Computed values

We ran DFT-PBEsol on VPd2Ni (P4/mmm) and found that its lowest Γ-point phonon frequency excluding acoustic modes (imaginary reported as negative) is 108.2 cm-1. We ran DFT-r2SCAN on Ca2MgPAs (Cmc21, #36) (+2.4% biaxial strain in the (010) plane, other dimensions held) and found that its lowest Γ-point phonon frequency excluding acoustic modes (imaginary reported as negative) is 96.30 cm-1, its mean electronic dielectric constant ε_∞ is 7.396 and its static refractive index n(0) averaged over directions is 2.720. When CdTl4Sb4Te (R3m) (on the lattice of CdTl4Sb4Se) is calculated with PET-MAD-S 1.6 (machine-learned potential), the lowest Γ-point phonon frequency excluding acoustic modes (imaginary reported as negative) is 17.43 cm-1. We ran DFT-r2SCAN on NaBaTeF (P4/nmm, #129) and found that its lowest Γ-point phonon frequency excluding acoustic modes (imaginary reported as negative) is 60.49 cm-1, its mean electronic dielectric constant ε_∞ is 4.142, its static refractive index n(0) averaged over directions is 2.035 and its birefringence (n_e − n_o) is -0.095. When SnGeSi4 (P3m1) (-1.6% uniaxial strain along [0001]) is calculated with DFT-r2SCAN, the lowest Γ-point phonon frequency excluding acoustic modes (imaginary reported as negative) is 41.91 cm-1. When InAlN2 (P3m1) (at 6 GPa) is calculated with DFT-PBEsol, the lowest Γ-point phonon frequency excluding acoustic modes (imaginary reported as negative) is 137.2 cm-1, the directionally averaged lattice thermal conductivity κ_L at room temperature is 102.3 W m⁻¹ K⁻¹, the κ_lat ⊥ c at room temperature is 113.5 W m⁻¹ K⁻¹ and the direction-averaged lattice contribution to the thermal conductivity at room temperature with every element isotopically pure is 103.5 W m⁻¹ K⁻¹. When TiTa2N (P4/nmm, #129) is calculated with DFT-HSE06, the lowest Γ-point phonon frequency excluding acoustic modes (imaginary reported as negative) is 74.07 cm-1. When RbTlS (P3m1, #156) is calculated with DFT-PBEsol, the lowest Γ-point phonon frequency excluding acoustic modes (imaginary reported as negative) is 63.96 cm-1, the directionally averaged lattice thermal conductivity κ_L at room temperature is 1.135 W m⁻¹ K⁻¹, the κ_lat ⊥ c at room temperature is 1.248 W m⁻¹ K⁻¹, the lattice thermal conductivity in the c direction at room temperature is 0.908 W m⁻¹ K⁻¹ and the direction-averaged lattice contribution to the thermal conductivity at room temperature with every element isotopically pure is 1.137 W m⁻¹ K⁻¹. When MnZn2CoSe4 (P-42m, #111) (-0.75% uniaxial strain along [001]) is calculated with DFT-PBEsol (remark: doubtful), the lowest Γ-point phonon frequency excluding acoustic modes (imaginary reported as negative) is 57.63 cm-1. We ran MACE-MPA-0 (machine-learned potential) on YNi2Al (P63/mmc, #194) and found that its lowest Γ-point phonon frequency excluding acoustic modes (imaginary reported as negative) is 83.40 cm-1. We ran DFT-PBEsol on TaMo4N5 (Amm2, #38) and found that its lowest Γ-point phonon frequency excluding acoustic modes (imaginary reported as negative) is 118.2 cm-1, its electron-phonon coupling constant λ is 0.893 and its electronic MFP λ_e (T = 300 K) is 2.867 nm. When GaAlPAs (R3m, #160) (-1% uniaxial strain along [0001]) is calculated with PET-MAD-S 1.6+D3(BJ) (machine-learned potential), the lowest Γ-point phonon frequency excluding acoustic modes (imaginary reported as negative) is 72.16 cm-1. When Mg2ScPt3 (P4/mmm) is calculated with MACE-MPA-0 (machine-learned potential), the lowest Γ-point phonon frequency excluding acoustic modes (imaginary reported as negative) is 75.04 cm-1. When MoRu5 (P-62m) is calculated with PET-OMAD-S (machine-learned potential), the lowest Γ-point phonon frequency excluding acoustic modes (imaginary reported as negative) is 185.2 cm-1. When KIrS2 (R3m, #160) (-1.5% uniaxial strain along [0001]) is calculated with PET-OMAD-S+D3(BJ) (machine-learned potential), the lowest Γ-point phonon frequency excluding acoustic modes (imaginary reported as negative) is 124.8 cm-1. When Ge4AsP3 (I4mm, #107) (at 9 GPa) is calculated with DFT-PBEsol, the lowest Γ-point phonon frequency excluding acoustic modes (imaginary reported as negative) is 72.08 cm-1. We ran DFT-PBEsol on MgPb4S4Se (Imm2, #44) and found that its lowest Γ-point phonon frequency excluding acoustic modes (imaginary reported as negative) is -112.5 cm-1. When HfSn3Zr4N2 (Fmmm, #69) is calculated with DFT-PBEsol, the lowest Γ-point phonon frequency excluding acoustic modes (imaginary reported as negative) is -44.45 cm-1. When delafossite copper aluminum dioxide (R-3m, #166) is calculated with r2SCAN+D4, the lowest Γ-point phonon frequency excluding acoustic modes (imaginary reported as negative) is 156.9 cm-1, the mean electronic dielectric constant ε_∞ is 5.272, the static refractive index n(0) averaged over directions is 2.296 and the birefringence (n_e − n_o) is -0.365. When it is measured, the electronic permittivity is 5.1 (single crystal, in the basal plane, fit to refractive-index dispersion from interference fringes). We ran DFT-PBEsol on wurtzite-derived Mg2SbN3 (Cmc21) and found that its lowest Γ-point phonon frequency excluding acoustic modes (imaginary reported as negative) is 132.4 cm-1, its directionally averaged lattice thermal conductivity κ_L at room temperature is 37.60 W m⁻¹ K⁻¹ and its direction-averaged lattice contribution to the thermal conductivity at room temperature with every element isotopically pure is 38.93 W m⁻¹ K⁻¹. We ran PET-OMAD-S (machine-learned potential) on Cu3In3SiSe8 (P-4, #81) (on the lattice of Cu3Ga3SiSe8) and found that its lowest Γ-point phonon frequency excluding acoustic modes (imaginary reported as negative) is 37.52 cm-1. We ran DFT-PBEsol on AlGaP2O8 (Cm, #8) (on the lattice of AlGaV2O8) and found that its lowest Γ-point phonon frequency excluding acoustic modes (imaginary reported as negative) is -399.2 cm-1, its mean electronic dielectric constant ε_∞ is 3.909 and its static refractive index n(0) averaged over directions is 1.977. We ran DFT-PBEsol on indium monobismuthide (P4/nmm, #129) (+2.4% biaxial strain in the (001) plane) and found that its lowest Γ-point phonon frequency excluding acoustic modes (imaginary reported as negative) is 35.01 cm-1. When SOBr2 (P21/m) is calculated with r2SCAN+D3(BJ)-ATM, the lowest Γ-point phonon frequency excluding acoustic modes (imaginary reported as negative) is 29.23 cm-1, the mean electronic dielectric constant ε_∞ is 3.643 and the static refractive index n(0) averaged over directions is 1.909. We ran DFT-PBEsol on Fe3Al2Si (P-3m1, #164) and found that its lowest Γ-point phonon frequency excluding acoustic modes (imaginary reported as negative) is 214.8 cm-1. We ran PET-OMat-S (machine-learned potential) on Ta3Co2Cu (P-3m1, #164) and found that its lowest Γ-point phonon frequency excluding acoustic modes (imaginary reported as negative) is 64.02 cm-1. We ran HSE06+D3(BJ) on SbS2 (C2/m, #12) and found that its lowest Γ-point phonon frequency excluding acoustic modes (imaginary reported as negative) is 45.70 cm-1. When LaLi5F8 (I-4m2, #119) is calculated with DFT-HSE06, the lowest Γ-point phonon frequency excluding acoustic modes (imaginary reported as negative) is -41.74 cm-1. We ran PET-OMat-S (machine-learned potential) on Mg2Pd3Zn4 (C2/m) and found that its lowest Γ-point phonon frequency excluding acoustic modes (imaginary reported as negative) is 72.08 cm-1. When Hf2Zn3 (Cmcm, #63) is calculated with DFT-PBEsol, the lowest Γ-point phonon frequency excluding acoustic modes (imaginary reported as negative) is 58.59 cm-1. When Gd4Pd3PtBi4 (P-43m, #215) is calculated with DFT-r2SCAN, the lowest Γ-point phonon frequency excluding acoustic modes (imaginary reported as negative) is 74.22 cm-1. We ran r2SCAN+rVV10 on SnIn4Te7 (P-3m1, #164) (on the lattice of SnSb4Te7) and found that its lowest Γ-point phonon frequency excluding acoustic modes (imaginary reported as negative) is -57.02 cm-1.